At the DFT-r2SCAN level, tetragonal intermetallic CrNi₉Al₂ in P4/mmm, tetragonal (remark: metallic, and in good metals electrons carry most of the heat) shows a ratio of bulk to shear moduli (K/G) of 1.96, a longitudinal acoustic velocity of 6.48 km s⁻¹, a shear-wave speed cs of 3.57 km s⁻¹, an average sound velocity of 3.98 km s⁻¹, a Debye characteristic temperature of 534 K and a κph,min of 1.5 W m-1 K-1.

At the DFT-r2SCAN level, rhombohedral lithium uranium selenide Li₈USe₆ in R-3, rhombohedral shows an average volume of lithium atoms by Bader partitioning of 3.8 Å³, an average volume of uranium atoms by Bader partitioning of 20.6 Å³ and an average volume of selenium atoms by Bader partitioning of 41.6 Å³.

According to DFT-r2SCAN, amorphous Si81Sr13Ta6 oxide (remark: a learned potential made the glass) has an energy of formation (E_form) of -2.973 eV per atom.

According to DFT-r2SCAN, monoclinic intermetallic Sr₃CuAu in C2/m, monoclinic has a volume-normalised absorption cross-section of a small spherical particle in water over 400–700 nm of 54 μm²/μm³ and a volume-normalised absorption cross-section of a small spherical particle in water over 700–1350 nm of 6.7 μm²/μm³.

According to DFT-HSE06, trigonal potassium thallium gold telluride KTlAu₂Te₂(11-20) surface in P-3m1, trigonal (11.6 Å thick film) has a surface ionization potential (IP) of 4.84 eV.

At the r²SCAN+U level, trigonal thallium lead iron fluoride TlPbFeF₆ in P3, trigonal shows a Fe spin moment magnitude (with SOC) of 4.06 μ_B.

At the r²SCAN+U level, Zn2Mn(AsO4)2 in P-1 shows an E_form of -1.68 eV per atom.

According to DFT-r2SCAN, TiRhBi in F-43m has an E_hull of 0.0 meV atom⁻¹, an energy of cohesion of 4.74 eV per atom, a density of 9.88 g/cc and a ΔEf with SOC of -0.553 eV per atom.

According to r²SCAN+U+rVV10, triclinic thallium copper ruthenium chloride TlCu₂RuCl₈ in P-1, triclinic has an E_hull of 47 meV atom⁻¹, a density of 4.15 g/cc and a ΔEf with SOC of -0.776 eV per atom.

According to r²SCAN+D3(BJ), orthorhombic indium gallium oxide InGaO₃ in Cmc2₁, orthorhombic has a lowest ω_opt(Γ) (< 0 if imaginary) of 73.06 1/cm.

According to r²SCAN+rVV10, rhombohedral francium iridium chloride FrIrCl₆ in R-3m, rhombohedral has an Ir spin moment magnitude (with SOC) of 0.76 μ_B and a total spin magnetic moment with spin-orbit coupling of 1.67 μB per formula unit.

At the DFT-r2SCAN level, ThIr3B2 in P6/mmm shows a ρλ along the worst axis of 38.4 ×10⁻¹⁶ Ω m².

At the DFT-r2SCAN level, hexagonal intermetallic BaIr₃Ga₂(20-21) surface in P6/mmm, hexagonal shows a workfunction of 3.62 eV.

At the r²SCAN+D4 level, rhombohedral Bi₄Te₃Se₃ in R3m, rhombohedral shows a density of 7.49 g/cc and a ΔE vs. competing phases of 3 meV atom⁻¹.

According to DFT-r2SCAN, Ba3MgIn2 in P4/mmm has a stiffness coefficient c11 of 30.7 GPa, a stiffness coefficient c12 of 17.3 GPa, a stiffness coefficient c13 of 17.2 GPa, a stiffness coefficient c33 of 28.7 GPa, a stiffness coefficient c44 of 20.9 GPa and a stiffness coefficient c66 of 20.4 GPa.

At the DFT-r2SCAN level, monoclinic intermetallic MnFe₃Ga in P2₁/m, monoclinic shows a Mn 3d orbital occupancy per atom of 5.7, an occupied Mn 3d band center relative to the Fermi level of -2.19 eV, a Fe 3d orbital occupancy per atom of 6.8, an occupied Fe 3d band center relative to the Fermi level of -2.51 eV, a Ga 4s orbital occupancy per atom of 1.3 and an occupied Ga 4s band center relative to the Fermi level of -7.48 eV.

At the r²SCAN+U level, CoCr(PO4)2 in P21/m shows a depth of the opposite-spin VBM below the overall VBM of 0.80 eV and an onset of opposite-spin states above the bottom of the conduction band of 3.33 eV.

According to DFT-r2SCAN, CrIr2 in Cmcm has a magnetic moment of 0.17 μ_B/atom.

At the DFT-r2SCAN level, Hf2Pd2AlSb in I-42d shows a bulk modulus B of 134 GPa.

At the r²SCAN+D4 level, skutterudite IrSb₃ shows an E_form of -0.40 eV per atom. When IrSb3 (Im-3) is measured, the formation enthalpy is -182 kJ/mol (powder, high-temperature direct synthesis calorimetry).

At the r²SCAN+rVV10 level, amorphous P₂O₅-doped SiO₂ (12.4 mol% P₂O₅) (remark: a learned potential made the glass) shows a density of 2.33 g/cc.

According to r²SCAN+rVV10, monoclinic Ca(O₂)Cl₂ in C2/m, monoclinic has an effective mass of electrons of 32.00 m_0.

According to DFT-r2SCAN, BaZn2Ga3 in P6/mmm has an Im ε_inter at ħω = 0.5 eV of 73, an Im ε_inter at ħω = 0.75 eV of 53, an Im ε_inter at ħω = 1 eV of 38, an Im ε_inter at ħω = 1.25 eV of 26, an Im ε_inter at ħω = 1.5 eV of 28 and an Im ε_inter at ħω = 2 eV of 20.

At the DFT-r2SCAN level, tetragonal intermetallic VFeCo in I4mm, tetragonal shows a closest Fe–Co contact distance of 2.48 Å and a closest V–Fe contact distance of 2.50 Å.